DFT results

Cr(SO₄)F in P-1, no. 2 / r²SCAN+U / nearest-neighbour S–O distance 1.47 Å / nearest-neighbour Cr–F distance 1.91 Å
V2Al5 in P4/mbm / r2SCAN meta-GGA / principal component of the electric field gradient at the vanadium site -3.03 ×10²¹ V/m² / V quadrupolar asymmetry parameter η_Q 0.44 / V quadrupolar coupling constant C_Q (absolute value) 3.81 MHz / highest NQR transition frequency for V 0.799 MHz
Hf₂Zr₂NbN₅ in I4mm, no. 107 / DFT (PBEsol) / mean density of states in a window of roughly ±0.4 eV centred on E_F 0.308 states/eV per atom
BaPd₁₂Si₆ in R-3m, no. 166 / r2SCAN meta-GGA / stiffness coefficient c11 190 GPa / stiffness coefficient c12 106 GPa / stiffness coefficient c13 83.4 GPa / stiffness coefficient c33 147 GPa / stiffness coefficient c44 41.6 GPa / stiffness coefficient c14 -9.2 GPa
Mg₂LaBiO₆ in R-3, no. 148 / HSE06 hybrid DFT / theoretical density 6.009 g/cm^3 / average nearest-neighbor distance ⟨d_NN⟩ 2.080 Å / lattice constant a 5.625 Å / c-axis length 14.90 Å / Mg-site bond length averaged over the 6 nearest neighbours 2.175 Å
HfSSe in P6₃mc, no. 186 / RPA@r²SCAN / formation energy per atom -1.66 eV per atom
InNb₄S₈ in F-43m, no. 216 / r2SCAN meta-GGA / position of the reflectivity dip 720 nm / reflectance at the dip minimum 27 %
triclinic CaGe₂O₅, -2% biaxial strain parallel to (100) / HSE06 hybrid DFT / lowest zone-center optical phonon frequency (negative if imaginary) 95.17 1/cm
magnesium hydroxyphosphate in Pnma, no. 62, calculated at 300 K / r2SCAN meta-GGA / phonon frequency below which 90% of the heat is carried 240 1/cm
YAgTe₂ in P-42₁m, no. 113 / r²SCAN+rVV10 with independent particles and HSE06's gap, at long wavelengths / long-wavelength birefringence in the independent-particle approximation 0.096 / static refractive index in the independent-particle approximation 3.05
PaTcO5 in C2/c / r2SCAN meta-GGA / O 2p PDOS per atom integrated over occupied states 4.7 / oxygen 2p band centre (filled states only, Fermi level at zero) -3.76 eV
ordered AgInTe₀.₅Se₁.₅ in C2, no. 5 / the study of doping limits (r²SCAN+rVV10, against HSE06's band edges) / n-type Fermi-level limit below E_C -0.07 eV / p-type Fermi level limit above E_v 0.14 eV
K₃LaPu₂S₆ in C2/m, no. 12 / r²SCAN+rVV10 / formation energy per atom -2.05 eV per atom
CuAl₃As₂Se₂ in P-4m2, no. 115 / r2SCAN meta-GGA / r2SCAN band gap at room temperature 1.28 eV
A15 Nb₃Pt in Pm-3n, no. 223 / DFT-LDA / volume per atom 16.6 A^3/atom; vs measured: volume = 16.96 Å³/atom (diffraction)
Ir/Si(110) metal-semiconductor junction / r²SCAN with HSE06 band edges / n-type Schottky barrier height 0.617 eV / p-type Schottky barrier height 0.502 eV; vs measured: Ir on Si: Schottky barrier for electrons = 0.77 eV (300 K, n-type; average where reported values spread), Schottky barrier for holes = 0.25 eV ((001) face, laterally homogeneous, image-force corrected, I/V)
La2Ti2O7 in P21, Ho on La's site, site 2a at 0.28 0.1 0.61 / HSE06 hybrid DFT (remark: 4f levels left out) / (0/-1) charge transition level above the VBM 4.07 eV / (0/-1) charge transition level below the CBM 0.49 eV
SrPdGe₂Si in I4mm, no. 107 / r2SCAN meta-GGA / Sr 4d projected DOS at the Fermi level (states/eV per Sr atom) 0.20 / Pd 4d projected DOS at the Fermi level (states/eV per Pd atom) 0.21 / Ge 4s projected DOS at the Fermi level (states/eV per Ge atom) 0.054 / Ge 4p projected DOS at the Fermi level (states/eV per Ge atom) 0.37 / Si 3p projected DOS at the Fermi level (states/eV per Si atom) 0.30
Mg2AgZn6 in C2/m / r2SCAN meta-GGA / stiffness coefficient c44 18.9 GPa / stiffness coefficient c55 33.0 GPa / stiffness coefficient c66 47.3 GPa / stiffness coefficient c15 -20.1 GPa / stiffness coefficient c25 -0.1 GPa / stiffness coefficient c35 -12.7 GPa
CrRuIrGa in F-43m, no. 216 / DFT (PBEsol) (remark: not the ground state) / magnetic moment per atom 0.51 Bohr magnetons per atom
ScSeBr in Pmmn, no. 59 / r²SCAN+rVV10 / E_above_hull 2 meV atom⁻¹ / cohesive energy per atom 4.76 eV per atom / theoretical density 4.23 g/cm^3
CuGaTeSe in Cc, at 300 K / r²SCAN+rVV10 / κ_L ∥ a (within one 100 nm grain) 3.9 W/mK / single-grain lattice thermal conductivity κ_l (b axis, 100 nm grain) 3.8 W/mK / κ_L along c in a single 100 nm grain 4.0 W/mK
MnFe2Al4 in R-3m, at 5 GPa / PBEsol+SOC (remark: doubtful) / magnetic moment per atom 0.00 Bohr magnetons per atom
La₂Ni₂Ga in C2/c, no. 15 / r2SCAN meta-GGA / 400–700 nm absorption cross section per volume of a sphere in water in the small-particle limit 14 μm²/μm³ / 700–1350 nm absorption cross section per volume of a sphere in water in the small-particle limit 4.4 μm²/μm³
Ag₄Te₃S₈ in R-3m, no. 166 / r2SCAN meta-GGA / N(E_F) 0.13 per eV per atom
Hf₂TaRu₅B₂ in P4/mbm, no. 127 / r2SCAN meta-GGA / maximum ρλ over the transport axes 28.4 ×10⁻¹⁶ Ω m²
Au(111)–trigonal boria-type B₂O₃(01−11) interface / r²SCAN+rVV10 (remark: this method failed a lab check: a work of adhesion's change between two substrates) / interfacial cleavage energy 0.340 J/m^2 / work of adhesion (lesser of the work of separation and twice the metal surface energy) 0.343 J/m^2 / contact angle θ 136 deg
AcHgO₆I in P312, no. 149, +3% biaxial strain parallel to (10-10) / PET-MAD-S 1.6+D3(BJ) (machine-learned potential) / strain energy 9.053 meV atom⁻¹ / mean in-plane stress σ_∥ (positive = tensile) 3.140 GPa
Pb₂CuPaS₅ in Cmc2₁, no. 36 / r2SCAN meta-GGA / E_above_hull 0.0 meV atom⁻¹ / cohesive energy per atom 4.48 eV per atom / theoretical density 6.65 g/cm^3 / spin-orbit-corrected formation energy per atom -1.020 eV per atom
Sc₂Hf₂O₇ in C2/m, no. 12 / r2SCAN meta-GGA / E_above_hull 169 meV atom⁻¹ / cohesive energy per atom 7.36 eV per atom / theoretical density 5.82 g/cm^3 / spin-orbit-corrected formation energy per atom -3.657 eV per atom
YCu₄P₂ in P4₂/mnm, no. 136, (211) face / RPBE / DFT-RPBE adsorption energy E_ads of H -0.40 eV / ΔE_ads(CH₃) at the RPBE level 0.62 eV / RPBE-calculated ΔE_ads(H) − ΔE_ads(CH₃) -1.03 eV
La₂GaSb in Cmcm, no. 63 / r²SCAN+rVV10 / volume per atom 32.1 A^3/atom